{"compound": "MnFeRuGa", "space_group": "Cm", "method": "DFT (r2SCAN)", "electron occupation of the 4s subshell per gallium atom": 1.2, "normalized first moment of the occupied Ga 4s projected density of states about EF [eV]": -7.43, "electron occupation of the 4p subshell per gallium atom": 2.6, "normalized first moment of the occupied Ga 4p projected density of states about EF [eV]": -3.69}
{"compound": "K3VBr6", "space_group": "R-3c", "method": "r2SCAN+U+rVV10", "heat capacity per unit mass at constant volume and 298 K [J/(g K)]": 0.374}
{"compound": "Nb4Fe5Ge", "space_group": "P4/mmm", "method": "DFT (r2SCAN)", "DOS within ~0.2 eV of EF [states/eV per atom]": 0.852, "spin polarization near EF [%]": 25.26, "highest spin moment of any atom [Bohr magnetons]": 2.426}
{"compound": "Y2AgO2", "space_group": "I4/mmm", "method": "MACE-MPA-0 (machine-learned potential)", "polycrystalline shear modulus in the Voigt-Reuss-Hill approximation [GPa]": 32.23, "VRH Young's modulus [GPa]": 84.33, "stiffness matrix element C11 [GPa]": 127.0, "stiffness matrix element C12 [GPa]": 55.57, "stiffness matrix element C13 [GPa]": 49.41, "stiffness matrix element C33 [GPa]": 101.4}
{"compound": "CdIn2GeAs4", "space_group": "I-42m", "system": "temperature: 600 K", "method": "r2SCAN+rVV10", "phonon frequency below which 50% of the heat is carried [cm^-1]": 28, "phonon frequency below which 90% of the heat is carried [cm^-1]": 81}
{"compound": "K2Tl2CrCl6", "space_group": "C2/m", "method": "hybrid DFT (HSE06)", "magnitude of the largest Cr magnetic moment within atomic spheres [Bohr magnetons]": 3.48}
{"compound": "Mg2PtAu4", "space_group": "I4/mmm", "method": "DFT (r2SCAN)", "main component Vzz of the EFG tensor at Mg [×10²¹ V/m²]": 1.97, "η of the EFG at Mg": 0.84, "Mg NQCC (absolute value) [MHz]": 9.50, "highest Mg NQR frequency [MHz]": 2.58}
{"compound": "Bi2Se3 (0001) (R-3m) with a SiC (110) (F-43m) overlayer", "method": "r2SCAN+rVV10 with HSE06 band edges", "valence band offset (film relative to the substrate) [eV]": -0.315, "conduction band offset (film relative to the substrate) [eV]": 1.69}
{"compound": "Y3NiHg2In3", "space_group": "P-62m", "method": "DFT (r2SCAN)", "volume-normalized absorption cross section of a small nanosphere in water (400–700 nm) [μm²/μm³]": 15, "volume-normalized absorption cross section of a small nanosphere in water (700–1350 nm) [μm²/μm³]": 4.8}
{"compound": "YScGa6", "space_group": "P4/mmm", "method": "DFT-LDA", "remark": "doubtful: it includes the strain energy of another functional's geometry", "enthalpy of formation [eV atom⁻¹]": -0.58}
{"compound": "Y4Te3Se4", "space_group": "C2/m", "method": "r2SCAN+rVV10", "11 component of the elastic stiffness tensor in Voigt notation [GPa]": 91.0, "12 component of the elastic stiffness tensor in Voigt notation [GPa]": 34.4, "13 component of the elastic stiffness tensor in Voigt notation [GPa]": 34.5, "22 component of the elastic stiffness tensor in Voigt notation [GPa]": 80.6, "23 component of the elastic stiffness tensor in Voigt notation [GPa]": 32.5, "33 component of the elastic stiffness tensor in Voigt notation [GPa]": 84.5}
{"compound": "Ca3CoIrO6", "space_group": "R-3c", "system": "(01-12) surface, ending in O over Ca, from the bulk band edges", "method": "hybrid DFT (HSE06)", "VBM depth below vacuum [eV]": 5.66}
{"compound": "AgC2O2", "space_group": "P2_1/c", "method": "r2SCAN+rVV10 shifted to the HSE06 gap", "n (λ = 589 nm, E nearly ⊥ bc)": 1.89, "refractive index along the b axis at 589 nm": 2.27, "refractive index at 589 nm at 9° to the c axis": 2.35}
{"compound": "AlTa4S8", "space_group": "P6_3/mmc", "method": "DFT (r2SCAN)", "remark": "metallic, and in good metals electrons carry most of the heat", "bulk-to-shear modulus ratio": 1.47, "P-wave velocity VP [km/s]": 5.02, "transverse acoustic velocity [km/s]": 3.00, "average sound velocity [km/s]": 3.32, "θD [K]": 378, "theoretical minimum κL [W/m-K]": 0.90}
{"compound": "B4C", "space_group": "Cm", "system": "Al on C's site, site 2a at 0.82 0 0.7", "method": "r2SCAN with HSE06 band edges", "donor level (+/0) above Ev [eV]": 2.16, "donor level (+/0) below Ec [eV]": 1.64}
{"compound": "tin(II) oxide carbodiimide", "space_group": "Pccn", "system": "Sn_i defect", "method": "hybrid DFT (HSE06)", "transition level (2+/0) above Ev [eV]": 0.62, "transition level (2+/0) below Ec [eV]": 1.38, "transition level (0/2-) above Ev [eV]": 1.69, "transition level (0/2-) below Ec [eV]": 0.31}
{"compound": "C13H14BN3O", "space_group": "P1", "method": "r2SCAN+rVV10", "electron occupation of the 2p subshell per oxygen atom": 4.6, "O 2p-band center vs. VBM (occupied states) [eV]": -2.80, "electron occupation of the 2p subshell per nitrogen atom": 3.5, "N 2p-band center vs. VBM (occupied states) [eV]": -2.93}
{"compound": "Pd5Pt6Sb", "space_group": "Immm", "method": "DFT (r2SCAN)", "mean atomic volume [Å³/atom]": 15.5}
{"compound": "Sn3Bi2Sb6", "space_group": "R-3m", "method": "r2SCAN+rVV10", "bulk elastic modulus [GPa]": 40}
{"compound": "Li dissolved in Ta at 650 K", "method": "DFT (r2SCAN)", "GB segregation free energy [eV]": -1.040, "E_seg at the most stable site [eV]": -0.964, "solute relaxation volume [Å^3]": -3.282}
{"compound": "β-molybdenum(VI) oxide(1 1 0)", "space_group": "P2_1/c", "system": "2 O termination above Mo2O3, from the bulk band edges", "method": "hybrid DFT (HSE06)", "VBM depth below vacuum [eV]": 8.74, "experiment": "MoO3 (Pnma): surface ionisation energy 9.5 eV"}
{"compound": "Rb2AuCl", "space_group": "Cmcm", "system": "uniaxially strained by -1.2% along [010]", "method": "DFT (PBEsol)", "mean atomic volume [Å³/atom]": 35.2}
{"compound": "NaSr3Be3(BO3)3F4", "space_group": "R3m", "method": "DFT (r2SCAN)", "remark": "signs depend on the cell's orientation", "piezoelectric stress coefficient e15 [C m⁻²]": -0.22, "piezoelectric stress coefficient e22 [C m⁻²]": 0.74, "piezoelectric stress coefficient e31 [C m⁻²]": 0.10, "piezoelectric stress coefficient e33 [C m⁻²]": 0.00}
{"compound": "Ti2Sb", "space_group": "I4/mmm", "method": "DFT (r2SCAN)", "Ti-site μ_spin magnitude (incl. SOC) [Bohr magnetons]": 0.34}
{"compound": "Y3Pt3In2Sn", "space_group": "Amm2", "method": "DFT (r2SCAN)", "electron occupation of the 4d subshell per yttrium atom": 2.0, "normalized first moment of the occupied Y 4d projected density of states about EF [eV]": -2.59, "electron occupation of the 5d subshell per platinum atom": 9.0, "normalized first moment of the occupied Pt 5d projected density of states about EF [eV]": -3.45, "electron occupation of the 5s subshell per indium atom": 1.1, "normalized first moment of the occupied In 5s projected density of states about EF [eV]": -6.00}
{"compound": "Fe5Co", "space_group": "Cmmm", "system": "O_i defect", "method": "DFT (r2SCAN)", "relaxation volume of one O interstitial [Å^3]": 11.4, "net cell magnetic moment change ΔM for one added O atom [Bohr magnetons]": 1.65}
{"compound": "Pd3SnSb2", "space_group": "P2_1/m", "method": "DFT (r2SCAN)", "calculated energy gap including spin-orbit interaction [eV]": 0.00}
{"compound": "stannite-type CZTS", "method": "DFT (PBEsol)", "lowest optical phonon frequency at Γ (imaginary shown as negative) [cm^-1]": 73.30, "directionally averaged lattice thermal conductivity κL at 300 K [W/m-K]": 13.05, "lattice contribution to the thermal conductivity normal to the c axis at 300 K [W/m-K]": 13.69, "κL along the c axis at 300 K [W/m-K]": 11.78, "orientation-averaged phonon thermal conductivity at 300 K for isotopically pure material [W/m-K]": 13.33, "experiment": "thermal conductivity 3 W/(m K) (300 K, measured total conductivity of a poor electrical conductor)"}
{"compound": "NaScBi2O6", "space_group": "R3", "system": "(0001) biaxial strain, ε = -1.5%", "method": "DFT (PBEsol)", "lowest optical phonon frequency at Γ (imaginary shown as negative) [cm^-1]": 112.2}
{"compound": "sodium lutetium sulfide", "space_group": "R-3m", "method": "RPBE", "calculated band gap [eV]": 2.52}
{"compound": "cubic Y2O3", "space_group": "Ia-3", "system": "Y vacancy", "method": "PBE0", "metastable acceptor level (0/-) above Ev [eV]": 2.43, "metastable double acceptor level (-/2-) above Ev [eV]": 2.13, "metastable triple acceptor level (2-/3-) above Ev [eV]": 1.96}
{"compound": "TiMoCN", "space_group": "P31m", "method": "AM05", "remark": "doubtful: it includes the strain energy of another functional's geometry", "enthalpy of formation [eV atom⁻¹]": -0.54}